First-principles data

monoclinic C12H18Br4 (space group No. 9), Br monovacancy, site 4a at 0.36 0.02 0.31 | r2SCAN+rVV10 with HSE06 band edges | transition level above valence band (+1/0): 0.89 eV | transition level below conduction band (+1/0): 4.46 eV | transition level above valence band (0/-1): 2.51 eV | transition level below conduction band (0/-1): 2.85 eV
monoclinic PdAuTe4 (space group No. 10) | r2SCAN+rVV10 | states at the Fermi level: 0.49 per eV per atom
tetragonal CaMgSe2 (space group No. 123) | GLLB-SC | hole mass (harmonic mean over directions): 0.437 m_e
Ca2Ti5O9 (space group P1) | r2SCAN+U | calculated least direct gap: 0.52 eV
TlCoF5 (space group C2/c) | r2SCAN+U | largest spin moment within a sphere: 2.62 μB | best other order less best altermagnet: -1.0 meV per magnetic atom
monoclinic NH4CN7 (space group No. 4) | r2SCAN+rVV10 | volume: 10 Å³ per atom [expt.: volume = 10.18 Å³/atom (200 K, diffraction)]
orthorhombic TaNbVMo (space group No. 44) | r²SCAN | mean Bader charge (Ta): 0.16 e | mean Bader charge (Nb): 0.22 e | mean Bader charge (V): 0.41 e | mean Bader charge (Mo): -0.79 e
RuSi (space group Immm) | r²SCAN | permittivity at 633 nm (ε1): 16 | permittivity at 633 nm (ε2): 11
orthorhombic C2Cl4N3P (space group No. 63), at 0.5 GPa | rVV10 | volume: 18 Å³ per atom
tetragonal MnFeZn4 (space group No. 123) | PBEsol+SOC | density of states within about 0.2 eV of the Fermi level: 0.472 states/eV per atom | largest spin moment on one atom: 2.622 μB | largest orbital moment on one atom, in size: 0.060 μB
orthorhombic KGe3As3 (space group No. 62) | r2SCAN+rVV10 | net moment: 0.0 μB per atom
Bi10Se3 (space group R-3m) | rev-vdW-DF2 | density: 9.00 g/cm³ | states at Fermi level: 0.11 per eV per atom